DFT results

1. ZnCsP (P6̄m2): DFT (r2SCAN) orientation-averaged phonon thermal conductivity at room temperature 4.350 W/(m K), κ_lat ⊥ c at room temperature 5.401 W/(m K), κ_ph ∥ c at room temperature 2.248 W/(m K), orientation-averaged phonon thermal conductivity at room temperature for isotopically pure material 4.495 W/(m K)
2. vacancy-ordered double perovskite cesium hexachloroplatinate(IV) (Fm3̄m), pressurized to 1 GPa: PET-OMat-S (machine-learned potential) orientation-averaged phonon thermal conductivity at room temperature 0.667 W/(m K), orientation-averaged phonon thermal conductivity at room temperature for isotopically pure material 0.671 W/(m K)
3. Zn₃S₂Se (P3m1), (0001) biaxial strain, ε = +1.5%: PET-OMAD-S+D3(BJ) (machine-learned potential) orientation-averaged phonon thermal conductivity at room temperature 17.62 W/(m K), κ_lat ⊥ c at room temperature 18.62 W/(m K), κ_ph ∥ c at room temperature 15.60 W/(m K), orientation-averaged phonon thermal conductivity at room temperature for isotopically pure material 18.58 W/(m K)
4. BeZn5Te6 (P3m1): DFT (r2SCAN) (remark: doubtful) orientation-averaged phonon thermal conductivity at room temperature 15.47 W/(m K), κ_lat ⊥ c at room temperature 16.71 W/(m K), orientation-averaged phonon thermal conductivity at room temperature for isotopically pure material 16.08 W/(m K)
5. silicon(IV) selenide (SiSe₂) (I4̄2d), (001) biaxial strain, ε = +3.6%: PET-OMat-S (machine-learned potential) orientation-averaged phonon thermal conductivity at room temperature 6.631 W/(m K), κ_lat ⊥ c at room temperature 6.811 W/(m K), κ_ph ∥ c at room temperature 6.273 W/(m K), orientation-averaged phonon thermal conductivity at room temperature for isotopically pure material 6.904 W/(m K)
6. ordered Al₀.₅Ga₀.₅Sb (R3m), superlattice period 1 + 1: DFT-PBEsol orientation-averaged phonon thermal conductivity at room temperature 31.03 W/(m K), κ_lat ⊥ c at room temperature 31.34 W/(m K), κ_ph ∥ c at room temperature 30.39 W/(m K), orientation-averaged phonon thermal conductivity at room temperature for isotopically pure material 31.63 W/(m K)
7. ordered Hg₀.₂₅Cd₀.₇₅Te (Amm2): PET-OMat-S (machine-learned potential) orientation-averaged phonon thermal conductivity at room temperature 1.851 W/(m K), orientation-averaged phonon thermal conductivity at room temperature for isotopically pure material 1.862 W/(m K)
8. 3R-tungsten(IV) sulfide (R3m): PET-OMat-S+D3(BJ) (machine-learned potential) orientation-averaged phonon thermal conductivity at room temperature 129.5 W/(m K), κ_lat ⊥ c at room temperature 192.8 W/(m K), κ_ph ∥ c at room temperature 2.702 W/(m K), orientation-averaged phonon thermal conductivity at room temperature for isotopically pure material 179.6 W/(m K); vs experiment: WS2 (P63/mmc): thermal conductivity = 53 W/(m K) (bilayer), thermal conductivity = 124 W/(m K) (in the basal plane, 295 K), thermal conductivity = 2.9 W/(m K) (along c, 295 K, frequency-domain thermoreflectance)
9. ordered Cd₀.₆Hg₀.₄Te (I4̄m2): PET-OMAD-S (machine-learned potential) orientation-averaged phonon thermal conductivity at room temperature 1.241 W/(m K), κ_lat ⊥ c at room temperature 1.332 W/(m K), orientation-averaged phonon thermal conductivity at room temperature for isotopically pure material 1.244 W/(m K)
10. Ga₂Ru (Fddd), (100) biaxial strain, ε = -1%: PET-OMAD-S (machine-learned potential) orientation-averaged phonon thermal conductivity at room temperature 7.205 W/(m K), orientation-averaged phonon thermal conductivity at room temperature for isotopically pure material 7.370 W/(m K); vs experiment: unstrained Ga2Ru (Fddd): thermal conductivity = 7 W/(m K) (polycrystal, 95% dense, 295 K, laser flash)
11. SnCa₂Te₃ (Immm): PET-OMAD-S (machine-learned potential) (remark: doubtful) orientation-averaged phonon thermal conductivity at room temperature 3.920 W/(m K), orientation-averaged phonon thermal conductivity at room temperature for isotopically pure material 4.005 W/(m K)